DFT results

r2SCAN run on tetragonal CuO (P42/mmc, No. 131) finished: atomic volume = 10.8 Å3/atom; vs lab value: CuO (C2/c): volume 10.13 Å³/atom (diffraction)
r2SCAN run on tetragonal ZnHf8 (I4/mmm, No. 139) finished: atomic volume = 21.3 Å3/atom
OFR2 run on tetragonal Au2Pt4CdMg5 (I4/mmm, No. 139), P = 5 GPa finished: atomic volume = 15.6 Å3/atom
r2SCAN run on monoclinic Y4N2Te2S (C2/m, No. 12) finished: atomic volume = 23.3 Å3/atom
r2SCAN+rVV10 run on monoclinic C10H8Br2N2Zn (C2/c, No. 15) finished: atomic volume = 12.5 Å3/atom; vs lab value: volume 13.28 Å³/atom (252 K, diffraction)
r2SCAN run on BaSr2Tl3Sn3H3 (R3) finished: atomic volume = 26.2 Å3/atom
r2SCAN run on cubic Cu3Sm3Sb4 (I-43d, No. 220) finished: atomic volume = 22.6 Å3/atom
r2SCAN+rVV10 run on Tl3AcSc2Se6 (C2/m) finished: atomic volume = 28.3 Å3/atom
r2SCAN run on YAG (Al5Y3O12) finished: atomic volume = 10.8 Å3/atom; vs lab value: volume 10.80 Å³/atom (293 K, diffraction)
r2SCAN+rVV10 run on MoxW1−xS2 (x = 0.256) (R3m, No. 160), chemically disordered alloy finished: atomic volume = 18.1 Å3/atom
r2SCAN run on monoclinic CoSc2GeSi (C2/m, No. 12) finished: atomic volume = 16.4 Å3/atom
BEEF-vdW run on Ru4NiPd3P4 (P-43m) finished: atomic volume = 14.4 Å3/atom
PET-MAD-S 1.6 (machine-learned potential) run on ZrSi2O6 (P-31m) finished: atomic volume = 9.4 Å3/atom
rSCAN run on tetragonal AlSc4Mg3 (P4/mmm, No. 123) finished: atomic volume = 22.1 Å3/atom
r2SCAN run on trigonal ZnLiNaS2 (P3m1, No. 156) finished: atomic volume = 18.2 Å3/atom
PBEsol run on RhPt2Mg3 (P4/mmm) finished: atomic volume = 15.0 Å3/atom